First-principles data

1. CoNb2O6 (cobalt(II) niobate) (No. 136): optB86b-vdW+U calculated energy gap 2.08 eV
2. NiTa2Ge2 (No. 12): DFT-PBEsol calculated energy gap 0.00 eV
3. YRh2B2 (No. 139): DFT-r2SCAN calculated energy gap 0.00 eV
4. rhombohedral bismuth(III) iodide: DFT-HSE06 calculated energy gap 3.08 eV; vs expt.: optical gap = 1.68 eV (UV-Vis)
5. KAl3Si3O10(OH)2 (Cc): DFT-r2SCAN calculated energy gap 5.58 eV
6. high boracite (Mg3B7O13Cl): DFT-HSE06 calculated energy gap 7.98 eV
7. La6GeSe5 (No. 12): DFT-HSE06 calculated energy gap 0.00 eV
8. C8H10N2O6 (No. 1): HSE06+D3(BJ) calculated energy gap 4.41 eV
9. LaRhF6 (No. 148): N12 calculated energy gap 2.10 eV
10. CoPd7 (No. 225), using the CoFe7 cell parameters: DFT (LDA) calculated energy gap 0.00 eV
11. Hf4N3S (No. 194): DFT-HSE06 calculated energy gap 0.00 eV
12. YB3O6 (P1): DFT-HSE06 calculated energy gap 7.04 eV